Simulation summary

formula, symmetry, case, theory, remark, result, measured
Ba4O3F2, "C2/m, no. 12", -, r2SCAN meta-GGA, -, lowest optical phonon frequency at Γ (imaginary shown as negative) 50.55 cm-1; lattice thermal conductivity (κ_xx + κ_yy + κ_zz)/3 at room temperature 1.584 W/(m K); direction-averaged lattice contribution to the thermal conductivity at room temperature with every element isotopically pure 1.585 W/(m K), -
RbLaF4, "P4/mmm, no. 123", -, DFT (PBEsol), -, lowest optical phonon frequency at Γ (imaginary shown as negative) 85.52 cm-1; lattice thermal conductivity (κ_xx + κ_yy + κ_zz)/3 at room temperature 3.573 W/(m K); lattice contribution to the thermal conductivity normal to the c axis at room temperature 4.216 W/(m K); κ_L along the c axis at room temperature 2.288 W/(m K); direction-averaged lattice contribution to the thermal conductivity at room temperature with every element isotopically pure 3.578 W/(m K); mean electronic dielectric constant ε_∞ 2.377, -
PbHfSe3, P-1, -, DFT (PBEsol), "doubtful: differences from other cells or methods may come from unequal k-meshes, smearings or other settings", lowest optical phonon frequency at Γ (imaginary shown as negative) 26.81 cm-1, -
HfRuCuSi2, I-4m2, "+2.25% biaxial strain in the (001) plane, other dimensions held", MACE-MPA-0 (machine-learned potential), -, lowest optical phonon frequency at Γ (imaginary shown as negative) 73.06 cm-1, -
Z phase (NbCrN), -, uniaxially strained by +2% along [001], r2SCAN meta-GGA, -, lowest optical phonon frequency at Γ (imaginary shown as negative) 139.3 cm-1, -
Sn6STe5, P-3m1, at 1 GPa, r2SCAN meta-GGA, -, lowest optical phonon frequency at Γ (imaginary shown as negative) -61.04 cm-1, -
Fr2MoAgBr6, "Fm-3m, no. 225", -, r2SCAN meta-GGA, -, lowest optical phonon frequency at Γ (imaginary shown as negative) 35.31 cm-1, -
Cd4Zn3S6Se, "R3m, no. 160", at 1 gigapascals, MACE-MPA-0 (machine-learned potential), -, lowest optical phonon frequency at Γ (imaginary shown as negative) 22.25 cm-1, -
GaSCl, "R3m, no. 160", -, rev-vdW-DF2, -, lowest optical phonon frequency at Γ (imaginary shown as negative) 63.52 cm-1; lattice thermal conductivity (κ_xx + κ_yy + κ_zz)/3 at room temperature 5.011 W/(m K); lattice contribution to the thermal conductivity normal to the c axis at room temperature 6.674 W/(m K); direction-averaged lattice contribution to the thermal conductivity at room temperature with every element isotopically pure 5.142 W/(m K), -
InB3N4, "P-43m, no. 215", -, SevenNet-0 (machine-learned potential), -, lowest optical phonon frequency at Γ (imaginary shown as negative) 125.9 cm-1, -
Hg3ZnSe2Te2, "R3m, no. 160", -, Stillinger-Weber (force field), -, lowest optical phonon frequency at Γ (imaginary shown as negative) 29.08 cm-1, -
β-gallium(III) oxide, "C2/m, no. 12", (010) plane strained biaxially by -1.5%, DFT (PBEsol), -, lowest optical phonon frequency at Γ (imaginary shown as negative) 106.2 cm-1; mean electronic dielectric constant ε_∞ 4.140; long-wavelength index of refraction (isotropic average) 2.035, "unstrained Ga2O3 (C2/m): electronic permittivity 3.61, refractive index 1.93"
Au3PSe4, "I-42m, no. 121", -, optPBE-vdW, -, lowest optical phonon frequency at Γ (imaginary shown as negative) -30.74 cm-1, -
Ti4ZnInO2, "P-6m2, no. 187", -, MACE-MPA-0 (machine-learned potential), -, lowest optical phonon frequency at Γ (imaginary shown as negative) 65.57 cm-1, -
alpha-cristobalite germania, -, -, r2SCAN meta-GGA, -, lowest optical phonon frequency at Γ (imaginary shown as negative) 71.57 cm-1; lattice contribution to the thermal conductivity normal to the c axis at room temperature 5.860 W/(m K), "GeO2 (P42/mnm): thermal conductivity 52.9 W/(m K) (film, 1100 nm, along c, 300 K, time-domain thermoreflectance)"
YNi4Ge, "Cmmm, no. 65", -, DFT (PBEsol), -, lowest optical phonon frequency at Γ (imaginary shown as negative) 108.2 cm-1, -
Cd2OS, "P3m1, no. 156", at 0.5 gigapascals, r2SCAN meta-GGA, -, lowest optical phonon frequency at Γ (imaginary shown as negative) 41.03 cm-1, -
Y4In3GaSe2, "Pm, no. 6", "under uniaxial strain of +2.4% in the [010] direction, other dimensions fixed", r2SCAN meta-GGA, -, lowest optical phonon frequency at Γ (imaginary shown as negative) 58.40 cm-1, -
MgAl2S4, R-3m, -, rev-vdW-DF2, -, lowest optical phonon frequency at Γ (imaginary shown as negative) 57.31 cm-1; lattice thermal conductivity (κ_xx + κ_yy + κ_zz)/3 at room temperature 16.14 W/(m K); lattice contribution to the thermal conductivity normal to the c axis at room temperature 23.19 W/(m K); direction-averaged lattice contribution to the thermal conductivity at room temperature with every element isotopically pure 16.35 W/(m K), -
In3AlAs2Sb2, "P3m1, no. 156", uniaxially strained by -1% along [0001], DFT (PBEsol), -, lowest optical phonon frequency at Γ (imaginary shown as negative) 24.81 cm-1, -
Cd3HgS2Te2, "P3m1, no. 156", -, Stillinger-Weber (force field), -, lowest optical phonon frequency at Γ (imaginary shown as negative) 36.47 cm-1, -
CdTlP3O6, "R3, no. 146", -, SevenNet-0 (machine-learned potential), -, lowest optical phonon frequency at Γ (imaginary shown as negative) 39.03 cm-1, -
K2Mg3GeP4, "C222, no. 21", -, PET-OMat-S (machine-learned potential), -, lowest optical phonon frequency at Γ (imaginary shown as negative) 50.80 cm-1; lattice thermal conductivity (κ_xx + κ_yy + κ_zz)/3 at room temperature 1.284 W/(m K); direction-averaged lattice contribution to the thermal conductivity at room temperature with every element isotopically pure 1.308 W/(m K), -
NiAs-type titanium monoselenide, -, (11-20) plane strained biaxially by -1%, DFT (PBEsol), -, lowest optical phonon frequency at Γ (imaginary shown as negative) 178.0 cm-1, -
Hg2Zn4S3Se3, "P3m1, no. 156", -, Stillinger-Weber (force field), -, lowest optical phonon frequency at Γ (imaginary shown as negative) 32.27 cm-1, -
AgCuAlInSe4, "I-4, no. 82", -, MACE-MPA-0 (machine-learned potential), -, lowest optical phonon frequency at Γ (imaginary shown as negative) 40.32 cm-1, -
Li2SiSe3, "Imm2, no. 44", -, SG4, -, lowest optical phonon frequency at Γ (imaginary shown as negative) 41.58 cm-1, -
In3AsSb2, "P3m1, no. 156", constrained to the In3PSb2 lattice, r2SCAN meta-GGA, -, lowest optical phonon frequency at Γ (imaginary shown as negative) 30.39 cm-1, -
Zr2PdSb3, P-4m2, "+3% biaxial strain in the (001) plane, other dimensions held", PET-OMat-S (machine-learned potential), -, lowest optical phonon frequency at Γ (imaginary shown as negative) 61.27 cm-1, -
V2Mn3Si, "R-3m, no. 166", -, DFT (PBEsol), -, lowest optical phonon frequency at Γ (imaginary shown as negative) 139.0 cm-1, -
RbNaSc2S4, "P-6m2, no. 187", -, DFT (PBEsol), -, lowest optical phonon frequency at Γ (imaginary shown as negative) 54.84 cm-1; mean electronic dielectric constant ε_∞ 6.069; long-wavelength index of refraction (isotropic average) 2.463; double refraction (n_e − n_o) -0.381, -
KRb2TlCl6, "R-3, no. 148", -, HISS, -, lowest optical phonon frequency at Γ (imaginary shown as negative) 40.85 cm-1, -